First-principles data

Pd8Cu2Sb (space group C2/m, no. 12)
functional: DFT-r2SCAN
energy above hull: 15 meV/atom
cohesive energy: 4.13 eV/atom
states at Fermi level: 0.49 per eV per atom
unenhanced Sommerfeld coefficient: 12.8 mJ/(mol K²)
density: 11.23 g/cm³
formation energy with spin-orbit coupling: -0.201 eV/atom

Ti3Mo2Pd (space group P4/mmm, no. 123)
functional: PBEsol+DMFT
electronic heat capacity coefficient γ: 17.148 mJ/(mol K²)

Ti3MoCo2, thin (101)-oriented layer, film thickness ~9 Å, {310}-oriented with respect to the parent cubic axes
functional: PBEsol+DMFT
electronic heat capacity coefficient γ: 23.796 mJ/(mol K²)

tetragonal lithium metaborate (LiBO2)
functional: r2SCAN, harmonic
ratio of the lowest phonon gap's upper edge to its lower (1 if there is no gap) by r2SCAN: 1
zero-point energy by r2SCAN: 114.0 meV per atom
vibrational entropy at 298 K by r2SCAN: 34.8 J/(mol K)
experiment: LiBO2 (P21/c): standard entropy 51.67 J/(mol K)

LaRh2SiAs (space group I4mm, no. 107)
functional: PBEsol+DMFT
electronic heat capacity coefficient γ: 8.465 mJ/(mol K²)

Ni5Al (space group P-62m, no. 189)
functional: PBEsol+DMFT
electronic heat capacity coefficient γ: 39.846 mJ/(mol K²)

ScCuSi (space group Pnma, no. 62)
functional: DFT-r2SCAN
energy above hull: 0.0 meV/atom
cohesive energy: 4.89 eV/atom
states at Fermi level: 0.30 per eV per atom
unenhanced Sommerfeld coefficient: 2.10 mJ/(mol K²)
density: 4.87 g/cm³
experiment: density 4.81 g/cm³ (TiNiSi type, X-ray density, X-ray diffraction)

Ca3OsN3 (space group P63/m, no. 176)
functional: DFT-r2SCAN
energy above hull: 67 meV/atom
cohesive energy: 4.92 eV/atom
states at Fermi level: 0.26 per eV per atom
unenhanced Sommerfeld coefficient: 4.34 mJ/(mol K²)
density: 5.01 g/cm³
formation energy with spin-orbit coupling: -0.810 eV/atom

TiGe (space group Cmcm)
functional: PBEsol+DMFT
electronic heat capacity coefficient γ: 2.658 mJ/(mol K²)

BaNiAs2 (space group Cmcm, no. 63)
functional: DFT-r2SCAN
energy above hull: 33 meV/atom
cohesive energy: 3.91 eV/atom
states at Fermi level: 0.36 per eV per atom
unenhanced Sommerfeld coefficient: 3.44 mJ/(mol K²)
density: 6.64 g/cm³

strontium monoselenide (SrSe) (space group P63/mmc, no. 194)
functional: PET-OMAD-S (machine-learned potential)
lowest optical phonon at the zone centre (negative if imaginary): 81.18 cm⁻¹
mean linear thermal expansion coefficient at 300 K: 15.22 10⁻⁶/K
thermal expansion coefficient across the c axis at 300 K: 14.16 10⁻⁶/K
thermal expansion coefficient along the c axis at 300 K: 17.36 10⁻⁶/K
mean Grüneisen parameter at 300 K: 1.474
heat capacity at constant pressure at 300 K: 49.56 J/(mol K)

scandium orthoaluminate (ScAlO3) (space group R-3, no. 148)
functional: DFT-PBEsol
lowest optical phonon at the zone centre (negative if imaginary): 233.5 cm⁻¹
mean electronic relative permittivity: 4.178
mean linear thermal expansion coefficient at 300 K: 6.054 10⁻⁶/K
mean Grüneisen parameter at 300 K: 1.273
heat capacity at constant pressure at 300 K: 90.15 J/(mol K)
entropy at 298.15 K: 69.30 J/(mol K)
experiment: ScAlO3 (Pnma): linear thermal expansion coefficient 9 10⁻⁶/K (283 to 1373 K, high-temperature X-ray powder diffraction)

CoTi5Se10 (space group P-1)
functional: DFT-r2SCAN
energy above hull: 2 meV/atom
cohesive energy: 4.55 eV/atom
states at Fermi level: 0.38 per eV per atom
unenhanced Sommerfeld coefficient: 14.4 mJ/(mol K²)
density: 5.42 g/cm³

PtNiS4 (space group P2/m, no. 10)
functional: PBEsol+DMFT
electronic heat capacity coefficient γ: 5.538 mJ/(mol K²)

ZnSnSbP (space group Cc, no. 9)
functional: r2SCAN+rVV10
isochoric heat capacity (50 K): 33.2 J/(mol K)
isochoric heat capacity (100 K): 62.0 J/(mol K)
isochoric heat capacity (200 K): 85.6 J/(mol K)
isochoric heat capacity (298 K): 92.8 J/(mol K)
isochoric heat capacity (600 K): 98.0 J/(mol K)
isochoric heat capacity (1000 K): 99.2 J/(mol K)

MnOF (space group Imma, no. 74)
functional: r2SCAN+U
isochoric heat capacity (50 K): 8.1 J/(mol K)
isochoric heat capacity (100 K): 25.2 J/(mol K)
isochoric heat capacity (200 K): 47.4 J/(mol K)
isochoric heat capacity (298 K): 58.5 J/(mol K)
isochoric heat capacity (600 K): 69.9 J/(mol K)
isochoric heat capacity (1000 K): 72.9 J/(mol K)